Simulation summary

Compound	Symmetry	Case	Functional	Remark	Result	experiment
Hf₂SnP	No. 160	-	r²SCAN	-	bandgap calculated with spin–orbit coupling (SOC) 0.00 eV	-
AgAuSb₄	No. 14	-	HSE	-	bandgap calculated with spin–orbit coupling (SOC) 0.00 eV	-
NaPu₂F₆	No. 139	-	r2SCAN+U	-	bandgap calculated with spin–orbit coupling (SOC) 0.00 eV	-
ErCuPb	No. 186	-	r²SCAN	4f levels left out	bandgap calculated with spin–orbit coupling (SOC) 0.00 eV	-
TaNb₂	No. 139	-	r²SCAN	-	bandgap calculated with spin–orbit coupling (SOC) 0.00 eV	-
Sc₅Bi	No. 65	-	r²SCAN	-	bandgap calculated with spin–orbit coupling (SOC) 0.00 eV	-
(TaₓV₁₋ₓ)₂O₅ (x = 0.75)	No. 15	randomly substituted solid solution	HSE	-	bandgap calculated with spin–orbit coupling (SOC) 3.39 eV	-
Y₅SbS₄	No. 71	-	HSE	-	bandgap calculated with spin–orbit coupling (SOC) 0.00 eV	-
CuAlₓSc₁₋ₓO₂ (x = 0.1)	No. 166	randomly substituted solid solution	HSE	-	bandgap calculated with spin–orbit coupling (SOC) 3.56 eV; calculated smallest direct gap 3.65 eV; calculated band gap bowing parameter 0.75 eV	-
Hf2GeSi	P21/m	-	HSE	-	bandgap calculated with spin–orbit coupling (SOC) 0.00 eV	-
GaAlO₃	No. 167	randomly substituted solid solution	HSE	-	bandgap calculated with spin–orbit coupling (SOC) 5.94 eV; calculated smallest direct gap 6.13 eV; calculated band gap bowing parameter 1.90 eV	GaAlO3 (alloy, R-3c): band gap = 6.45 eV (film, XPS energy-loss onset)
GeₓSn₁₋ₓS (x = 0.893)	No. 62	randomly substituted solid solution	HSE	-	bandgap calculated with spin–orbit coupling (SOC) 1.71 eV; calculated smallest direct gap 1.74 eV; calculated band gap bowing parameter 0.04 eV	-
CaSn₂Bi₂	No. 166	-	r2SCAN+rVV10	-	bandgap calculated with spin–orbit coupling (SOC) 0.00 eV	-
Hf3Pd	Cmcm	-	r²SCAN	-	bandgap calculated with spin–orbit coupling (SOC) 0.00 eV	-
SrZnSb2	P4/nmm	-	r2SCAN+rVV10	-	bandgap calculated with spin–orbit coupling (SOC) 0.00 eV	-
YBi₂F₁₁	No. 72	-	HSE	-	bandgap calculated with spin–orbit coupling (SOC) 0.00 eV	-
Ca₂AuGa₃	No. 25	-	r²SCAN	-	bandgap calculated with spin–orbit coupling (SOC) 0.00 eV	-
Y₄IrPd₃	No. 123	-	r²SCAN	-	bandgap calculated with spin–orbit coupling (SOC) 0.00 eV	-
CuAlₓRh₁₋ₓO₂ (x = 0.733)	No. 166	randomly substituted solid solution	HSE	-	bandgap calculated with spin–orbit coupling (SOC) 3.13 eV	-
CaNiPaS₄	No. 11	-	r²SCAN	-	bandgap calculated with spin–orbit coupling (SOC) 0.00 eV	-
Cu₅Au₆	No. 71	-	r²SCAN	-	bandgap calculated with spin–orbit coupling (SOC) 0.00 eV	-
InHf₄Te₈	No. 166	-	r2SCAN+rVV10	-	bandgap calculated with spin–orbit coupling (SOC) 0.00 eV	-
CdBi₂	No. 12	-	r2SCAN+rVV10	-	bandgap calculated with spin–orbit coupling (SOC) 0.00 eV	-
ordered Rh₂ZnSn₀.₅Ge₀.₅	No. 123	-	r²SCAN	-	bandgap calculated with spin–orbit coupling (SOC) 0.00 eV	-
Ta₅MnRu₄	No. 123	-	r²SCAN	-	bandgap calculated with spin–orbit coupling (SOC) 0.00 eV	-
Ta₂S	No. 57	-	r²SCAN	-	bandgap calculated with spin–orbit coupling (SOC) 0.00 eV	-